Computed values

## C16H20S2Si2 (space group P21/c, no. 14)
r²SCAN+rVV10 shifted to the HSE06 gap results
principal index of refraction at λ = 589 nm with vibration direction 42° from c: 1.69
real part of the refractive index for E ∥ b at 589 nm: 1.92
n (λ = 589 nm, E at 23° to a): 2.54

## Cs3NaHg2F9 (space group P-3m1, no. 164)
hybrid DFT (HSE06) results
highest Hg on-site moment magnitude within atom-centered spheres: 0.16 Bohr magnetons
highest F on-site moment magnitude within atom-centered spheres: 0.12 Bohr magnetons

## bixbyite In2O3 (space group Ia-3, no. 206), defect pair of In-site Si and O-site C
DFT (r2SCAN) results
remark: C_O–Si_In(+5) has rearranged away from the named sites; C_O–Si_In(+5) may not be converged; the host may rearrange around C_O(+4)
pair binding energy (energy cost of separating the pair) for (C_O–Si_In)⁺⁵ formed from C_O⁺⁴ + Si_In⁺¹: 0.50 eV

## amorphous Zn0.6Si0.2W0.2Ox
r²SCAN+rVV10 results
remark: a learned potential made the glass; this method failed its lab check; its conductivities tend to be low
Allen-Feldman thermal conductivity at room temperature: 0.599 W/mK
α(300 K): 0.257 mm²/s

## Rb2Mo9S11 (space group R-3c)
DFT (r2SCAN) results
σ_abs/V for a small spherical nanoparticle in water at λ = 400–700 nm: 8.0 μm²/μm³
σ_abs/V for a small spherical nanoparticle in water at λ = 700–1350 nm: 2.9 μm²/μm³

## Rb2TcOCl5 (space group I4mm, no. 107)
r²SCAN+rVV10 results
mean Bader atomic volume of rubidium: 26.6 Å³
mean Bader atomic volume of technetium: 11.6 Å³
mean Bader atomic volume of oxygen: 18.6 Å³
mean Bader atomic volume of chlorine: 29.4 Å³

## ScTiGa2 (space group P4/mmm, no. 123)
DFT (r2SCAN) results
maximum sphere-projected spin moment: 1.23 Bohr magnetons

## GeSiC2 (space group P-6m2), +1% uniaxial strain along [11-20]
r²SCAN+rVV10 results
computed E_gap: 1.69 eV

## Cs3Sr2H7 (space group I4/mmm)
DFT (r2SCAN) results
high-frequency dielectric constant: 2.96
lowest optical phonon frequency at Γ: 32 cm⁻¹
highest Γ-point phonon frequency including LO–TO splitting: 1133 cm⁻¹

## Ag2ZnO4 (space group Fddd, no. 70)
DFT (r2SCAN) results
density: 6.20 g cm⁻³
energy above the convex hull of competing phases: 157 meV atom⁻¹
atomization energy per atom: 3.06 eV/atom

## SrCaTe2 (space group R-3m, no. 166)
r²SCAN+rVV10 results
constant-volume specific heat (Cv, 298 K): 0.254 kJ/(kg K)

## beta-MoGe2 (space group I4/mmm, no. 139), uniaxial [100] strain of -3.6%
MS-PBEl results
volume: 14.7 Å³/atom
lab value: unstrained MoGe2 (Pnma): volume = 15.65 Å³/atom (diffraction)

## NbVRe2 (space group Fm-3m, no. 225)
DFT-PBEsol results
elastic modulus C44: 124.5 GPa
direction-averaged Drude plasma frequency: 4.254 eV
orientationally averaged ρλ figure of merit: 17.04 10⁻¹⁶ Ω m²
νH: 0.290
polycrystalline longitudinal sound velocity: 5.758 km/s
isotropic aggregate VS: 3.131 km/s

## ilmenite-type MgSnO3 (space group R-3), Li on Mg's site
r²SCAN with HSE06 band edges results
ZPL of the conduction-band-to-defect transition (initial charge state 0): 3.09 eV
relaxation energy for electron capture in charge state 0: 1.12 eV
mean energy of the phonons coupled to electron capture by a center of charge 0: 55 meV
lower limit of the Huang-Rhys parameter for electron capture at q = 0: 20.2
configuration-coordinate crossing-point barrier for electron capture by the 0 charge state: 0.88 eV
peak photon energy emitted if electron capture by the 0 charge state is radiative: 1.98 eV

## Y3Au3Sb4 (space group I-43d, no. 220), Y-site Zr, growth conditions most conducive to defect formation
r²SCAN with HSE06 band edges results
remark: further charges may be stable
defect formation enthalpy with the Fermi energy at midgap: 0.60 eV

## orthorhombic Cu2CdGeS4
DFT (r2SCAN) results
optical dielectric constant calculated with r2SCAN: 7.82

## CrSbSe3 (space group Pnma, no. 62)
r²SCAN+rVV10 results
elastic tensor component C11: 56.0 GPa
elastic tensor component C12: 31.9 GPa
elastic tensor component C13: 26.4 GPa
elastic tensor component C22: 110 GPa
elastic tensor component C23: 22.5 GPa
elastic tensor component C33: 60.0 GPa

## Sn5Se4S (space group I4/mmm, no. 139)
hybrid DFT (HSE06) results
bandgap calculated with spin–orbit coupling (SOC): 0.18 eV

## Y2TiInN (space group P4/mmm)
r²SCAN+rVV10 results
mean density of states in a window of roughly ±0.2 eV centred on EF: 0.371 states/eV per atom
DOS spin polarization near EF: 8.95 %
largest local magnetic moment (spin contribution): 0.942 Bohr magnetons

## K3CrBr6 (space group P21/c)
r²SCAN+U+rVV10 results
VB effective density of states at room temperature: 1.2e+21 cm⁻³
energy separation to the next valence band of the same spin: 0.00 eV
energy separation between the spin-up and spin-down valence-band maxima: 0.00 eV

## GaAl3BP5 (space group R3m, no. 160)
DFT-PBEsol results
remark: without LO-TO splitting
highest-frequency Γ mode without LO–TO splitting: 718 cm⁻¹

## amorphous Cu0.67Co0.22P0.11
DFT (r2SCAN) results
remark: a learned potential made the glass; the alloy has partly unmixed; some cells are partly ordered; this method failed its lab check
phononic thermal conductivity kph at room temperature: 0.81 W/mK

## CdZn3Te4 (space group P-43m, no. 215)
r²SCAN+rVV10 results
n-type DOS effective mass: 0.11 m0
Nc at room temperature: 9.7e+17 cm⁻³
splitting between the lowest and second-lowest conduction bands: 0.83 eV
hole eff. mass: 0.54 m0
DOS effective mass m*_DOS (holes): 1.7 m0
VB effective density of states at room temperature: 5.5e+19 cm⁻³

## Mg7NiO8 (space group P4/mmm), at 300 K
r²SCAN+U results
κL along a in a single 100 nm grain: 16 W/mK
κL along b in a single 100 nm grain: 16 W/mK
intragrain lattice thermal conductivity along c for a grain size of 100 nm: 14 W/mK